Q: What does r2SCAN+U+rVV10 give for nickel(II) bromide (No. 166) (evaluated at temperature T = 600 K)?
A: The phonon thermal conductivity (κph) is 3.2 W/m-K, the lattice thermal conductivity κ_pure of isotopically pure material is 3.3 W/m-K, the lattice contribution to the thermal conductivity with 100 nm grains is 2.8 W/m-K, the lattice contribution to the thermal diffusivity is 1.9 mm²/s, the isochoric volumetric heat capacity is 1.73 MJ/(m³ K) and the anharmonic phonon linewidth as a percentage of phonon frequency (weighted by heat capacity) is 3.5.

Task: estimate the rigid-ion Morse (force field) result for ordered Sr₀.₅Ca₁.₅GeO₄ (No. 6).
Answer: lowest zone-center optical phonon frequency (negative if imaginary) 29.49 1/cm

Task: estimate the DFT-HSE06 result for SnMo2S2Se4 (P3m1).
Answer: density of states N(E) averaged over approximately EF ± 0.2 eV 0.155 states/eV per atom

Q: What does MACE-MPA-0 (machine-learned potential) give for Au₂CdHfSe₂Te₂ (No. 42) (at the lattice parameters of Ag₂CdHfSe₂Te₂) (remark: without LO-TO splitting)?
A: The top zone-centre optical mode is 192 1/cm.

Q: What does r2SCAN+rVV10 give for Sr(OH)2·H2O (Pmc21)?
A: The electron mass parallel to the c-axis is 0.46 m_0, the me* along b is 0.53 m_0 and the electron effective mass along a is 0.54 m_0.

Task: estimate the DFT-PBEsol result for K2SnGeTe4 (Fmm2).
Answer: lowest zone-center optical phonon frequency (negative if imaginary) 12.07 1/cm

Measurements on C42H28 (P-1) find a volume of 9.76 Å³/atom (173 K, diffraction).
Q: What does HSE06+D3 give for triclinic rubrene (C₄₂H₂₈)?
A: The mean atomic volume is 9.6 Å^3/atom.

Q: What does DFT-r2SCAN give for intermetallic V₂MnCo₉ (No. 123)?
A: The average net Bader charge per V atom is 1.07 e, the average net Bader charge per Mn atom is 0.51 e and the average net Bader charge per Co atom is -0.29 e.

Task: estimate the DFT-HSE06 result for the barium metaniobate (100) surface (No. 51) (terminated by half a layer of BaO, with O beneath, from the bulk band edges).
Answer: surface ionisation energy 6.47 eV

Q: What does r2SCAN with HSE06 band edges give for Nb₃Ga on top of 6H-SiC(0001̄) (remark: this method failed its lab check)?
A: The ΦBn is 1.30 eV and the ΦBp is 1.61 eV.

Q: What does DFT-HSE06 give for Ge3SeTe2 (P3m1) (+2.4% biaxial strain in the (0001) plane, other dimensions held)?
A: The mean nearest-neighbor separation is 2.789 Å, the shortest Se nearest-neighbour distance is 2.709 Å and the largest Se–ligand distance in the first coordination shell is 3.212 Å.

Q: What does r2SCAN with the coupling to phonons give for HoS (Fm-3m)?
A: The electronic specific heat coefficient γ calculated with r2SCAN is 3.38 mJ/(mol K²).

Task: estimate the DFT-HSE06 result for silicon replacing oxygen in rutile stannic oxide (No. 136) (remark: further charges may be stable).
Answer: (2+/+) defect level below the bottom of the conduction band 0.10 eV and (+/0) defect level below the bottom of the conduction band 0.03 eV

Task: estimate the r2SCAN+U result for Ag₂CuFeF₇ (silver copper iron fluoride) (No. 15).
Answer: pressure derivative of the band gap -25.4 meV/GPa, calculated ∂Eg/∂(ln V) 1.74 eV, calculated direct-gap volume deformation potential aV 1.64 eV, slope of ln(magnetic moment) vs. ln(volume) 0.01 and bulk modulus B 68.6 GPa

Task: estimate the DFT-r2SCAN result for YCuO₃ (yttrium copper oxide) (No. 62).
Answer: root mean square displacement (RMSD) of O along the crystallographic a axis at 298 K 0.084 Å, root-mean-square displacement of oxygen atoms along b at 298 K 0.071 Å and square root of the c-axis mean-square displacement (MSD) of O at 298 K 0.074 Å

Task: estimate the r2SCAN+rVV10 result for Hg3Mo8Se16 (R-3m).
Answer: magnetic moment 0.00 μB/atom

Task: estimate the DFT-r2SCAN result for BaSr₄N₂O₂ (No. 12).
Answer: mean atomic volume 21.7 Å^3/atom

Task: estimate the DFT-HSE06 result for Zr₃N₂ (zirconium nitride) (No. 166) (at 3 GPa).
Answer: mean atomic volume 14.2 Å^3/atom

Task: estimate the r2SCAN+rVV10 result for Tl₂GdP₂S₇ (No. 12).
Answer: ⟨μ_spin(Gd)⟩ including induced moments 7 μB

Experimentally, Ti3GeC2 (P63/mmc) has a density of 5.55 g/cm³.
Q: What does DFT-r2SCAN give for Ti₃GeC₂ (No. 194)?
A: The crystal density is 5.42 g/cm3, the energy above the lowest-energy combination of other phases is -9 meV/atom, the cohesive energy Ec is 6.48 eV/atom and the DOS at the Fermi level is 0.33 per eV per atom.

Task: estimate the DFT-r2SCAN result for Mg5ZrZn6 (Cmmm).
Answer: stiffness matrix element C11 135 GPa, stiffness matrix element C12 10.2 GPa, stiffness matrix element C13 58.1 GPa, stiffness matrix element C22 121 GPa, stiffness matrix element C23 59.2 GPa and stiffness matrix element C33 78.8 GPa

Q: What does PBEsol+D3 give for Zn₂SeCl₂ (No. 164) (remark: without LO-TO splitting)?
A: The top zone-centre optical mode is 268 1/cm.

Experimentally, AgInO2 (R-3m) has a smallest direct gap of 3.0 eV (3-layer polytype, powder, diffuse reflectance).
Task: estimate the WC result for delafossite silver indium oxide (No. 166).
Answer: calculated minimum direct band gap 1.025 eV

Q: What does r2SCAN+rVV10 give for a sheet of h-BN (P63/mmc) (5 layers)?
A: The energy of cleavage is 0.41 J m-2.